First-principles data

DFT-PBEsol predicts that orthorhombic Co3Fe2Ni2Pt (space group Cmmm, #65) has a formation energy of -0.06 eV/atom.
r²SCAN+U+rVV10 predicts that AgFe2Cl8 (space group C2/m) has a formation energy of -0.83 eV/atom.
DFT-r2SCAN gives rhombohedral ordered CdS0.6Se0.2Te0.2 (space group R3m, #160) a formation energy of -0.73 eV/atom.
rev-vdW-DF2 predicts that Hf4MoIr3 (space group I4/mmm) (remark: doubtful: it includes the strain energy of another functional's geometry) has a formation energy of -0.87 eV/atom.
DFT-r2SCAN predicts that tetragonal F14K5Sc3 (space group P4/mnc, #128) has a formation energy of -3.75 eV/atom.
RPA@PBEsol gives trigonal CoNiRu (space group P3m1, #156) (remark: doubtful: it includes the strain energy of another functional's geometry) a formation energy of 0.10 eV/atom.
BLYP gives trigonal Co2GaGe2 (space group P-3m1, #164) a formation energy of -0.04 eV/atom.
PET-MAD-S 1.6 (machine-learned potential) gives K3Pb2Cl8 (space group P-1) a formation energy of -1.65 eV/atom.
DFT-PBEsol gives PtNiSi4 (space group R-3m) a formation energy of -0.45 eV/atom.
DFT-PBEsol gives tetragonal Ag2InY3 (space group P4/mmm, #123) a formation energy of -0.42 eV/atom.
PBEsol+D3 gives trigonal BaCu2S2 (space group P-3m1, #164) a formation energy of -0.95 eV/atom.
Measurements on NiSe2 (Pa-3) find a formation enthalpy of -109 kJ/mol (at 298 K). DFT-r2SCAN gives marcasite-type NiSe2 (space group Pnnm) a formation energy of -0.32 eV/atom.